We ran r2SCAN+rVV10 on NbSe3 (space group P21/m) and found that its shortest Se–Se distance is 2.38 Å and its dNN(Nb–Se) is 2.63 Å.
When a bcc W(100)/cubic TiW(100) [bcc (100)] stack, coincidence cell 3 is calculated with r2SCAN+rVV10, the interfacial work of separation is 7.77 J m⁻², the shortest film–substrate distance is 2.72 Å and the interfacial contact potential is 0.640 eV.
When Ca2PtGe3 (space group P6/mmm) is calculated with DFT-r2SCAN, the ωp is 3.3 eV, the Fermi-surface rms of the electron group velocity is 0.64 ×10⁶ m/s, the density of states at the Fermi level for both spins is 0.23 per eV per atom, the electron–phonon mass-enhancement parameter λ is 0.29, the electron–phonon transport coupling constant λtr is 0.32 and the median phonon energy weighted by α_tr²F(ω)/ω is 11 meV.
We ran DFT-PBEsol on BaSrFe2O6 (space group #123) (120° magnetic spiral) and found that its largest on-site spin moment is 2.778 Bohr magnetons.
When Ca4AgAuN2 (space group #38) is calculated with DFT-r2SCAN, the bulk modulus B0 is 60 GPa.
When Sc8Mg (space group #69) is calculated with DFT-r2SCAN, the magnetic polarization J is 0.025 T and the spin polarization at EF is -12 %.
We ran DFT-r2SCAN on Na2PbHgCl6 (space group #146) and found that its volume per atom is 27.0 Å³ per atom.
We ran DFT-r2SCAN on Ta6CrPt (space group #139) and found that its Vzz(Cr) is -8.47 ×10²¹ V/m², its asymmetry parameter of the electric field gradient at Cr is 0.00, its absolute value of the nuclear quadrupole coupling constant of chromium is 30.7 MHz and its highest nuclear quadrupole resonance frequency of chromium is 15.4 MHz.
When AlTeSe4 (space group #10) is calculated with r2SCAN+rVV10, the aluminum 3p occupation number per atom is 1.8, the tellurium 5s occupation number per atom is 1.8, the occupied Te 5s band center relative to the Fermi level is -12.04 eV, the tellurium 5p occupation number per atom is 3.2, the selenium 4p occupation number per atom is 4.4 and the occupied Se 4p band center relative to the Fermi level is -2.44 eV.
We ran DFT-HSE06 on Ni2FeTaO6 (space group #146) and found that its theoretical minimum direct energy gap is 3.61 eV and its theoretical band gap with SOC is 3.58 eV.
When ZnSb2F12 (space group #2) is calculated with r2SCAN+rVV10, the lattice vibrational free energy at 50 K is 57 meV/atom, the lattice vibrational free energy at 100 K is 54 meV/atom, the lattice vibrational free energy at 200 K is 42 meV/atom, the lattice vibrational free energy at 298 K is 21 meV/atom, the lattice vibrational free energy at 600 K is -81 meV/atom and the lattice vibrational free energy at 1000 K is -273 meV/atom.
When LuPS4 (space group P-1) is calculated with r2SCAN+rVV10, the avg. Bader vol. (Lu) is 13.9 Å³, the avg. Bader vol. (P) is 9.9 Å³ and the avg. Bader vol. (S) is 28.4 Å³.
We ran DFT-r2SCAN on Ba2GaO3F (space group #129) and found that its elastic constant C11 is 157 GPa, its elastic constant C12 is 99.1 GPa, its elastic constant C13 is 55.0 GPa, its elastic constant C33 is 136 GPa, its elastic constant C44 is 34.6 GPa and its elastic constant C66 is 88.9 GPa.
We ran vdW-DF2 on MnWO4 (space group P2/c) and found that its bulk modulus B0 is 114 GPa. In experiments on MnWO4 (P2/c), the bulk modulus is 131 GPa (single crystal, high-pressure single-crystal diffraction of Macavei and Schulz).
We ran DFT-r2SCAN on Ti4Pt4PbSi3 (space group #121) and found that its direction-averaged hole mass mh (harmonic mean) is 0.673 mₑ.
When MgCdO2 (space group #122) is calculated with DFT (LDA), the CBM effective mass is 0.23 mₑ.